HSE gives Rb3La2NpTe6 (No. 12) a calculated smallest valence-to-conduction band separation at the same k-point of 2.24 eV.

r²SCAN with HSE06 band edges gives a Zn-on-Li substitution in Li2MgBr4 (No. 65) (growth conditions most conducive to defect formation) a formation energy E_f of the defect with charge +1 for a Fermi level at the top of the valence band of -2.23 eV, a formation energy E_f of the defect with charge 0 for a Fermi level at the top of the valence band of 1.75 eV and a formation energy E_f of the defect with charge -1 for a Fermi level at the top of the valence band of 6.09 eV.

r²SCAN+rVV10 predicts that Ca2SnSe3 (No. 164) has a conduction-band effective mass of 0.31 mₑ.

vdW-DF2 predicts that a Ta-on-Hf substitution in Hf3Zn3N (No. 227) (1 out of 12) has a near-Fermi-level density of states (DOS, window half-width ≈ 0.4 eV) of 0.595 states/eV per atom.

r²SCANh predicts that TiWO5 (P-1) has a calculated smallest valence-to-conduction band separation at the same k-point of 3.60 eV, a bandgap calculated with spin–orbit coupling (SOC) of 3.49 eV, a crystal density of 6.65 g/cm³ and an energy relative to competing phases of 33 meV atom⁻¹.

r²SCAN predicts that Li2AgSb (No. 216) has a NN Li–Ag separation of 2.86 Å and a NN Li–Sb separation of 2.86 Å.

Experimentally, Lu2V2O7 (Fd-3m) has a Curie temperature of 72 K (by low-field magnetisation measurements, on a polycrystal) and a Curie-Weiss temperature of 97.4 K (from the high-temperature magnetic susceptibility, on a powder). r²SCAN+U predicts that pyrochlore Lu2V2O7 has a Curie point T_c of 60 K, a magnetic ordering temperature in the mean-field approximation of 86 K, a Weiss constant θ of 86 K, a magnon band width of 59 meV, a spin-wave exchange stiffness D of 103 meV Å² and a micromagnetic exchange stiffness of 0.68 pJ/m.

r²SCAN+rVV10 gives Cs2Tb2NpSe6 (No. 12) (remark: 4f levels left out) a convex hull distance ΔE_hull of 1 meV atom⁻¹, a crystal density of 5.64 g/cm³ and a total magnetization excluding 4f moments of 0.00 μB per formula unit.

r²SCAN+rVV10 gives the (102) facet of Cs2MoS4 (No. 62) a surface energy σ of 0.2 J m-2.

r²SCAN+U predicts that ZnFe2V3O11 (No. 2) has an electric field gradient (EFG) V_zz at zinc nuclei of -7.35 ×10²¹ V/m², a (V_xx − V_yy)/V_zz at the Zn site of 0.92, a magnitude of C_Q(Zn) of 21.7 MHz and a highest NQR transition frequency for Zn of 5.81 MHz.

r²SCAN predicts that Mg2Pt5Si3 (No. 36) has a density of states at the Fermi level with spin-orbit coupling of 0.26 per eV per atom and a cohesive energy including spin-orbit coupling of 5.05 eV per atom.

PBEsol+D3(BJ) predicts that the (100) facet of AlB2P2As (No. 119) (5.2 Å thick layer) (remark: doubtful: it includes the strain energy of another functional's geometry) has a surface energy σ of 1.6 J m-2.

Experimentally, Gd2O3 (Ia-3) has a volume of 15.70 Å³/atom (diffraction). rVV10 predicts that bixbyite Gd2O3 has a volume per atom of 16 Å^3/atom.

When Kr (solid, Fm-3m) at ambient pressure is measured, the refractive index is 1.367 (at 589 nm, 67 K). HSE06+BSE gives Kr (Pm-3n) (at 3 GPa) a refractive index at 589 nm including excitonic effects of 1.638.

r²SCAN gives Y5NiIr4 (No. 123) a density of states at the Fermi level of 0.44 per eV per atom.

r²SCAN with HSE06 band edges predicts that a Cl-on-S substitution in Li3BS3 (No. 62) (8d site (0.08, 0.59, 0.24)) has a number of unpaired electrons (q = +1) of 0.00, a number of unpaired electrons (q = 0) of 1 and a number of unpaired electrons (q = -1) of 0.00.

r²SCAN+rVV10 gives the (01-12) facet of Sc4S (No. 166) a surface energy σ of 1.2 J m-2.

HSE gives RuAl5 (No. 189) a B_0 of 133 GPa.

PET-MAD-S 1.6 (machine-learned potential) predicts that RaBiO2I (Cmcm) has a Voigt–Reuss–Hill shear modulus of 17.16 GPa, an aggregate Young's modulus Y (VRH) of 44.06 GPa, a ν (Hill average) of 0.284, an isotropic aggregate V_P of 2.805 km s⁻¹, a transverse elastic wave velocity in the polycrystal of 1.540 km s⁻¹ and an elastic Debye temperature θ_D of 169.8 K.

HSE predicts that MoPt4S6Se4 (P3m1) (remark: doubtful: it includes the strain energy of another functional's geometry) has an E_f of -0.4 eV per atom.

r²SCAN predicts that K2PtH2F8 (No. 14) has a number of electrons in occupied 3p states per K atom of 6.0, a barycentre of the filled part of the K 3p band referenced to the valence band edge E_v of -10.79 eV, a number of electrons in occupied 5d states per Pt atom of 7.4, a barycentre of the filled part of the Pt 5d band referenced to the valence band edge E_v of -3.23 eV, a number of electrons in occupied 1s states per H atom of 0.3 and a barycentre of the filled part of the H 1s band referenced to the valence band edge E_v of -7.28 eV.

sX-LDA predicts that NiAs-type AlAs (P63/mmc) has a near-Fermi-level density of states (DOS, window half-width ≈ 0.2 eV) of 0.163 states/eV per atom and a Fermi-surface average of v_F of 7.606 10⁵ m/s.

r²SCAN+rVV10 gives Fr2PbBi2 (No. 12) a plasma frequency of 0.31 eV, an rms band velocity at the Fermi level of 2.06 ×10⁵ m/s, a min. plasma freq. of 0.23 eV, a maximum plasma energy ħω_p of 0.38 eV and a ρλ along the most favorable axis of 774 ×10⁻¹⁶ Ω m².

r²SCAN gives Ti3In2Al (No. 123) a NN Ti–Al separation of 2.81 Å, an In–In nearest-neighbor distance of 2.93 Å and a Ti–Ti nearest-neighbor distance of 2.93 Å.